RhSbP (space group P2_1/c), Ge_P, optimal growth conditions for forming the defect | r²SCAN with HSE06 band edges | formation energy in the 0 charge state with the Fermi level at the valence band maximum: 0.73 eV | formation energy in the -1 charge state with the Fermi level at the valence band maximum: 0.73 eV
NiCoSe4 (space group C2/m) | r²SCAN+rVV10 | resistivity × MFP, worst axis: 31.7 ×10⁻¹⁶ Ω m²
In2Al3N5 (space group C2/m), (001) in-plane biaxial strain of +2%, no out-of-plane cell relaxation | r2SCAN | avg. NN distance r_NN: 2.066 Å | minimum distance from Al to its nearest neighbors: 1.978 Å | distance from Al to its farthest first-shell neighbor: 2.302 Å
KSn2Se4 (space group Cm) | r2SCAN | r2SCAN band gap without spin-orbit coupling: 1.63 eV
Hf2FePtBi2 (space group I-42d) | r2SCAN | rms thermal displacement of Bi atoms parallel to c at 298 K: 0.068 Å | square root of the mean-square displacement (MSD) of Bi along an axis normal to c at 298 K: 0.068 Å
MgZn5S4Se2 (space group P3m1), -1% equibiaxial strain in (0001) | HSE06 | calculated smallest valence-to-conduction band gap at the same k-point: 2.785 eV
BiNbSe2 (space group R-3m) | r2SCAN (remark: metallic, and in good metals electrons carry most of the heat) | bulk modulus divided by modulus of rigidity: 3.87 | v_l: 3.39 km/s | sound velocity v_T (shear mode): 1.48 km/s | average elastic wave velocity v_m: 1.68 km/s | Debye temperature (Θ_D): 172 K | κ_min: 0.42 W/m·K
VNi2Al3 (space group P4/mmm) | r2SCAN | vanadium 3d occupation number per atom: 4.0 | barycentre of the filled part of the V 3d band referenced to the Fermi energy: -1.75 eV | nickel 3d occupation number per atom: 9.0 | barycentre of the filled part of the Ni 3d band referenced to the Fermi energy: -2.48 eV | aluminum 3p occupation number per atom: 2.4 | barycentre of the filled part of the Al 3p band referenced to the Fermi energy: -4.26 eV
scheelite-type lithium yttrium double molybdate (space group I-4) | r2SCAN | volume: 12.2 Å³/atom [experimental value: LiYMo2O8 (P-1): volume 13.00 Å³/atom (diffraction)]
K2Mn3S4 (space group P2/c) | r2SCAN | d_NN(Mn–S): 2.39 Å | d_NN(K–S): 3.31 Å
LiSr2CeTe4 (space group P2/m) | r²SCAN+rVV10 | volume: 34.2 Å³/atom
VFeZn (space group I4mm) | r2SCAN | resistivity × MFP, worst axis: 19.8 ×10⁻¹⁶ Ω m² | spin polarization of the current: -5 %
PaPdP2 (space group I4/mmm) | r2SCAN | resistivity × MFP, worst axis: 202 ×10⁻¹⁶ Ω m²
Sr2BiAlS5 (space group Cmc21) | r2SCAN | phonon frequency ω of the mode with the highest Raman intensity: 289 1/cm | strongest Raman peak area as % of total spectral area: 22 | absolute Raman efficiency of the dominant peak: 880 ×10⁻⁹ per cm per sr | total Raman scattering efficiency: 4000 ×10⁻⁹ per cm per sr | average high-frequency dielectric constant ε_∞: 5.86
MgSe2 (space group R-3m), +2.4% equibiaxial strain in (0001) | PBEsol | softest optical mode frequency at q = 0 (negative if unstable): 78.58 1/cm
GdMg2 (space group Fd-3m) | r2SCAN (remark: metallic, and in good metals electrons carry most of the heat) | bulk modulus divided by modulus of rigidity: 1.81 | v_l: 4.14 km/s | sound velocity v_T (shear mode): 2.34 km/s | average elastic wave velocity v_m: 2.60 km/s | Debye temperature (Θ_D): 260 K | κ_min: 0.55 W/m·K
LaCu (space group Pnma), (001) surface, ending in LaCu over LaCu | r2SCAN | surface formation energy: 1.04 J m⁻²
SrCu10O6 (space group C2) | r²SCAN+U | net magnetic moment μ: 0.00 μ_B/atom
WMoO6 (space group Amm2) | r2SCAN | modulus of rigidity: 59.6 GPa | Young's modulus: 155 GPa | ν: 0.30 | D_calc: 5.53 g/cm³ | modulus of hydrostatic compression: 122 GPa | Ranganathan–Ostoja-Starzewski anisotropy index: 0.78
2H-WSe2 (space group P63/mmc), at 600 K | r²SCAN+rVV10 | cubic force at classical thermal amplitudes (% of harmonic): 17 | percentage share of four-phonon interactions in the scattering of heat-conducting phonons: 5 | percentage of κ_lat carried by phonon coherences: 0.00
IrPd4Pt15 (space group P4/mmm) | r2SCAN | partial DOS of Ir 5d states at E_F per eV and Ir atom: 2.16 | partial DOS of Pd 4d states at E_F per eV and Pd atom: 1.52 | partial DOS of Pt 5d states at E_F per eV and Pt atom: 1.55
Na2ScCl5 (space group P4/mmm) | r2SCAN | D_calc: 1.891 g/cm³ | avg. NN distance r_NN: 2.697 Å | a: 6.977 Å | unit-cell edge length c: 4.836 Å | mean Na-site bond distance (CN = 10): 3.461 Å
YTiSbO6 (space group P312), 600 K | r2SCAN | lattice thermal conductivity (κ_l) along [100]: 4.6 W/m·K | κ_lat (b axis): 4.6 W/m·K | κ_L,c: 3.6 W/m·K
Ba3IrO6 (space group Fm-3m) | HSE06 | max. atomic spin moment m_s: 1.755 μ_B